Calculated properties

Compound & Space group & System & measured & Method & Remark & Result \\
\hline
Ta4SiC2As & P-6m2 & - & - & DFT-r2SCAN & - & zz component of the Si electric-field-gradient tensor in its principal axis system -3.60 ×10²¹ V/m²; electric field gradient asymmetry η at the silicon nucleus 0.00; zz component of the C electric-field-gradient tensor in its principal axis system 0.10 ×10²¹ V/m²; electric field gradient asymmetry η at the carbon nucleus 0.00; zz component of the As electric-field-gradient tensor in its principal axis system -1.04 ×10²¹ V/m²; electric field gradient asymmetry η at the arsenic nucleus 0.00 \\
calcium rhodium antimonide CaRhSb2 & P4/nmm & - & - & DFT-r2SCAN & - & N_3d(E_F) of Ca in states/(eV·Ca atom) 0.35; N_4d(E_F) of Rh in states/(eV·Rh atom) 0.80; N_5s(E_F) of Sb in states/(eV·Sb atom) 0.027; N_5p(E_F) of Sb in states/(eV·Sb atom) 0.46 \\
indium monotelluride-I & - & n-type carriers & - & HSE06 + spin-orbit coupling & - & largest ratio of power factor to scattering time at 300 K 13 ×10¹⁰ W/(m K² s); largest ratio of power factor to scattering time at 600 K 39 ×10¹⁰ W/(m K² s); largest ratio of power factor to scattering time at 900 K 69 ×10¹⁰ W/(m K² s) \\
RbMnICl6 & Cm & - & - & r2SCAN+U+rVV10 & - & magnetisation μ_0M 0.13 T \\
Y5Pd2In4 intermetallic & Pbam & - & - & DFT-r2SCAN & - & bulk modulus B 72 GPa \\
ZrS2O6 & P-3m1 & - & - & r2SCAN+D3(BJ) & - & ρ 3.187 g/cm³; nearest-neighbor distance averaged over all atoms 1.584 Å; unit-cell parameter a 5.332 Å; c-axis lattice parameter 5.321 Å; average distance from the S site to its 3 nearest neighbors 1.523 Å \\
Pd12Pt3Al intermetallic & P4/mmm & - & - & DFT-r2SCAN & - & NN Pd–Al separation 2.71 Å; Pd–Pd nearest-neighbor distance 2.71 Å; NN Pd–Pt separation 2.76 Å \\
Fr3LuF6 & I4/m & - & - & r2SCAN shifted to the HSE06 gap + spin-orbit coupling & - & refractive index in the long-wavelength limit 1.52; electronic contribution to the dielectric constant 2.30; optical constant n at 589 nm 1.53; long-wavelength Δn 0.001; birefringence at 589 nm 0.001; Abbe number (ν_d) 86 \\
PtIr2 & P-3m1 & - & - & DFT-PBEsol & - & density of states N(E) averaged over approximately E_F ± 0.2 eV 1.132 states/eV per atom; average Fermi velocity 4.883 10⁵ m/s; direction-averaged ω_p 8.452 eV; ħω_p,ab 8.717 eV; ħω_p,c 7.894 eV; direction-averaged resistivity scaling figure of merit (ρ_0λ) 4.477 10⁻¹⁶ Ω m² \\
gold tin antimonide AuSn3Sb2 & Immm & Sb-121 Moessbauer spectrometry & - & r2SCAN+rVV10 & - & isomeric shift of Sb referred to InSb -2.38 mm/s; quadrupole coupling eQV_zz at the Sb site 5.64 mm/s; zz component of the Sb electric-field-gradient tensor in its principal axis system -12.9 ×10²¹ V/m²; electric field gradient asymmetry η at the antimony nucleus 0.85 \\
Mg2Al intermetallic & Cmcm & - & - & DFT-r2SCAN & - & volume-normalised absorption cross-section of a small spherical particle in water over 400–700 nm 4.9 μm²/μm³; volume-normalised absorption cross-section of a small spherical particle in water over 700–1350 nm 1.4 μm²/μm³ \\
sodium hafnium oxide Na6Hf2O7 & P-1 & - & - & DFT-r2SCAN & - & κ_lat along the a axis at 300 K from the phonon Boltzmann equation in r2SCAN 4.96 W/(m·K); lattice thermal conductivity along the b axis at 300 K (BTE, r2SCAN) 4.71 W/(m·K); c-axis lattice thermal conductivity at 300 K from the Boltzmann transport equation with r2SCAN 3.52 W/(m·K); Λ at κ_cum/κ_L = 0.5 (r2SCAN phonon BTE, 300 K) 34.4 nm; directionally averaged lattice thermal conductivity κ_l at 300 K for a monoisotopic composition (Peierls–Boltzmann equation, r2SCAN) 4.40 W/(m·K); four-phonon contribution to the total scattering rate of heat-carrying phonons at 300 K (BTE, r2SCAN) 5.1 % \\
Y4Al2O9 & P21/c & compare: mixture & volume = 13.60 Å³/atom (293 K, diffraction) & DFT (LDA) & - & DFT-LDA atomic volume 13.06 A^3/atom; LDA-calculated formation enthalpy ΔH_f at 0 K -3.746 eV atom⁻¹ \\
CuPS4 & C2/c & absolute temperature 300 K & - & r2SCAN+rVV10 & - & ω at 50% κ_ph accumulation 78 cm⁻¹; ω at 90% κ_ph accumulation 219 cm⁻¹ \\
In5N2PAs2 & R3m & - & - & DFT-r2SCAN & - & density of states N(E) averaged over approximately E_F ± 0.2 eV 0.103 states/eV per atom \\
MnTiTeO6 & P-31c & - & - & r2SCAN+U & without LO-TO splitting & top zone-centre optical mode 711 cm⁻¹ \\
Ni7Au2 intermetallic & P-62m & - & - & DFT-PBEsol & - & minimum optical phonon frequency ω_min at the Γ point (imaginary modes negative) 23.59 cm⁻¹ \\
TaS2 (tantalum disulfide) & R-3m & [11-20]–[1-100] shear strain: +6.75% & unstrained TaS2 (2H, P63/mmc): highest zone-centre phonon = 404 cm⁻¹ (single crystal, 300 K, Raman spectroscopy) & rev-vdW-DF2 & without LO-TO splitting & top zone-centre optical mode 374 cm⁻¹ \\
half-Heusler ScNiSb & F-43m & at 600 K & - & DFT-r2SCAN & - & force from third-order IFCs as % of that from second-order IFCs at classical thermal displacements 20; percentage contribution of four-phonon processes to the scattering of heat-carrying phonons 8; coherences' conductivity κ_C as a percentage of total lattice thermal conductivity 1 \\
Ba2SrCo2O6 & R-3m & - & - & r2SCAN+U & has imaginary modes & most imaginary phonon frequency -132 cm⁻¹; highest phonon frequency ω_max 784 cm⁻¹; highest longitudinal-optic mode frequency at the Brillouin zone centre 765 cm⁻¹ \\
Sc2SnTe4 & C2/m & - & - & HSE06 + spin-orbit coupling & - & undoped Seebeck coefficient at 300 K in the density-of-states scattering model 123 uV/K; undoped Seebeck coefficient at 600 K in the density-of-states scattering model 119 uV/K; undoped Seebeck coefficient at 900 K in the density-of-states scattering model 110 uV/K \\
ScCo2B2C & I4/mmm & - & - & DFT-r2SCAN & - & volume-normalised absorption cross-section of a small spherical particle in water over 400–700 nm 17 μm²/μm³; volume-normalised absorption cross-section of a small spherical particle in water over 700–1350 nm 4.1 μm²/μm³ \\
C5H11N13O7 & P-1 & - & - & DFT-HSE06 & - & calculated E_g^dir 3.54 eV; calculated band gap in the presence of spin-orbit coupling 3.53 eV \\
Mg4VPAs6 & Cm & - & - & DFT-HSE06 & - & calculated E_g 0.57 eV \\